Calculated properties

When Sc<sub>3</sub>RuIn<sub>3</sub>Sn<sub>2</sub> in P-62m is calculated with DFT-r2SCAN, the volume is 22 Å³ per atom.

When AgCuSe<sub>2</sub> in P2<sub>1</sub>/c is calculated with r2SCAN+rVV10, the formation energy per atom is -0.1 eV/atom.

We ran HSE06 with spin–orbit coupling on hole transport in SnGe<sub>2</sub>F<sub>8</sub> in C2/m and found that its maximum PF/τ at 300 K is 19 ×10¹⁰ W/(m K² s), its maximum PF/τ at 600 K is 26 ×10¹⁰ W/(m K² s) and its maximum PF/τ at 900 K is 27 ×10¹⁰ W/(m K² s).

When PrCuSb<sub>2</sub> in P4/nmm is calculated with DFT-r2SCAN, the ε′(633 nm) is 4.8 and the imaginary part of the dielectric constant at a wavelength of 633 nm is 16.

When Ba substituting for Rb in RbHfF<sub>5</sub> in Cmce is calculated with r2SCAN with HSE06 band edges (remark: further charges may be stable), the unpaired electron count at charge +1 is 0.00 and the unpaired electron count at charge 0 is 1.

When BaAgAuF6 in C2 (+6.75% shear strain between [001] and [010]) is calculated with DFT-HSE06 (remark: without LO-TO splitting), the highest-frequency Γ mode without LO–TO splitting is 625 1/cm.

When a S antisite on the Cd site in ordered CdTe<sub>0.2</sub>S<sub>0.8</sub> in I-4m2 (at (0, 0, 0.19), Wyckoff 4e, for the growth condition that minimizes the defect's E<sub>f</sub>) is calculated with r2SCAN+rVV10 with HSE06 band edges, the defect formation energy at the valence band maximum (q = +2) is 2.31 eV, the defect formation energy at the valence band maximum (q = +1) is 2.06 eV, the defect formation energy at the valence band maximum (q = 0) is 2.10 eV, the defect formation energy at the valence band maximum (q = -1) is 3.48 eV and the defect formation energy at the valence band maximum (q = -2) is 4.61 eV.

When Ba<sub>6</sub>AmO<sub>8</sub> in Fm-3m is calculated with DFT-r2SCAN, the volume is 22 Å³ per atom.

When Ca<sub>3</sub>Cu<sub>8</sub>Ag in R3m is calculated with DFT-r2SCAN, the optical reflectivity R at 450 nm is 54 %, the optical reflectivity R at 550 nm is 61 %, the optical reflectivity R at 633 nm is 66 % and the optical reflectivity R at 650 nm is 68 %.

We ran PBEsol with spin–orbit coupling on rock-salt cadmium(II) telluride in Fm-3m and found that its superconducting gap Δ is 0.73 meV, its superconducting gap spread is 81 %, its London penetration depth λ<sub>L</sub> is 67 nm, its ξ is 77 nm, its γ (with electron-phonon mass enhancement) is 5.8 mJ/(K² mol of formula units) and its sum of the spin-up and spin-down DOS at the Fermi energy is 0.61 per eV per atom.

We ran DFT-r2SCAN on the HfZrO(131) surface in P2<sub>1</sub>/c (terminated by HfZrO over HfZrO) and found that its γ<sub>surf</sub> is 2.0 J/m².

When hexagonal Ba<sub>4</sub>Ta<sub>2</sub>O<sub>9</sub> (10-12) grown on hexagonal aluminum nitride (10-10), lattice match 3 is calculated with r2SCAN+rVV10, the work of separation W<sub>sep</sub> is 1.32 J/m², the minimum distance across the interface d<sub>min</sub> is 1.77 Å and the interface dipole is -2.16 eV.

When K<sub>2</sub>TiBr<sub>4</sub>Cl<sub>2</sub> in C2/m is calculated with r2SCAN+rVV10, the theoretical lowest direct bandgap is 1.76 eV.

When the MgCuP(11-20) surface in P6<sub>3</sub>mc (3.9 Å thick) is calculated with DFT-HSE06, the average nearest-neighbor distance ⟨d<sub>NN</sub>⟩ is 2.423 Å, the slab thickness between the outermost nuclei is 2.155 Å and the shortest interatomic contact is 2.416 Å.

When C<sub>8</sub>H<sub>16</sub> in P2<sub>1</sub>/c is calculated with r2SCAN+rVV10, the hole mass along an axis tilted 4° from [10−1] is 1.8 m_0, the hole effective mass at 28 degrees from the direction perpendicular to the bc plane is 2.7 m_0 and the hole mass along the b-axis is 3.6 m_0.

We ran MACE-MPA-0 (machine-learned potential) on V2Mo5 in C2/m and found that its volume is 15 Å³ per atom.

We ran r2SCAN+rVV10 on Pb<sub>2</sub>GeS<sub>4</sub> in P2<sub>1</sub>/c and found that its elastic stiffness C46 is 6.1 GPa.

When glassy Si<sub>0.8</sub>Al<sub>0.12</sub>Ca<sub>0.08</sub>O<sub>1.86</sub> is calculated with r2SCAN+rVV10 (remark: a learned potential made the glass), the c<sub>v</sub> (harmonic, 500 K) is 0.962 J g⁻¹ K⁻¹ and the c<sub>v</sub> (harmonic, 600 K) is 1.02 J g⁻¹ K⁻¹.

When Hf<sub>3</sub>Se<sub>4</sub> in Cmmm is calculated with DFT-r2SCAN, the density ρ is 9.33 g/cc, the energy relative to competing phases is 148 meV atom⁻¹, the atomisation energy per atom is 5.45 eV/atom and the Fermi-level density of states is 0.46 per eV per atom.

When Zr<sub>3</sub>NiIr<sub>2</sub>Al<sub>3</sub> in P-62m is calculated with DFT-r2SCAN, the ρλ figure of merit along the worst transport axis is 62.4 ×10⁻¹⁶ Ω m².

When a Zn antisite on the N site in Zn<sub>2</sub>VN<sub>3</sub> in Cmc2<sub>1</sub> (4a site (0, 0.35, 0.85), in equilibrium with the host's decomposition products) is calculated with r2SCAN with HSE06 band edges (remark: further charges may be stable), the E<sub>form</sub> (E<sub>F</sub> at midgap) is 2.77 eV.

When K<sub>2</sub>Si<sub>2</sub>S<sub>5</sub> in C2/c is calculated with r2SCAN+rVV10, the avg. Bader charge (K) is 0.85 e, the avg. Bader charge (Si) is 2.69 e and the avg. Bader charge (S) is -1.42 e.

When gupeiite (triiron silicide) is calculated with DFT-r2SCAN, the formation energy per atom is -0.2 eV/atom. Experiment gives Fe3Si (Fm-3m) a formation enthalpy of -103 kJ/mol (at 298 K, by metal solution calorimetry).

When SrYS<sub>2</sub> in P4/mmm is calculated with DFT-r2SCAN, the interband imaginary permittivity ε″ at 3 eV is 0.33 and the interband imaginary permittivity ε″ at 5 eV is 4.8.